| Crystal | Symmetry | Case | experiment | Theory | Atomic volume [Å³ per atom] |
|---|---|---|---|---|---|
| Ba2UO2F6 | P-1 | - | - | r2SCAN | 16.2 |
| InAlO3 | No. 160 | ε_biax = -0.5% in the (0001) plane | - | PET-OMAD-S+D3(BJ) (machine-learned potential) | 10.7 |
| Sc4Rh3Ge4 | C2/m | - | - | PBE | 17.3 |
| rock-salt AgCl | - | initially in the B1 phase | volume = 21.33 Å³/atom (diffraction) | LDA | 19.2 |
| LiNi3O4 | I4/mmm | - | - | r2SCAN | 8.6 |
| Ge2Si3 | No. 8 | - | - | SevenNet-0 (machine-learned potential) | 21.6 |
| Ni3ZnN | Pm-3m | - | - | PBE+rVV10L | 10.6 |
| TiO | No. 189 | - | TiO (Fm-3m): volume = 9.11 Å³/atom (diffraction) | PBE | 10.4 |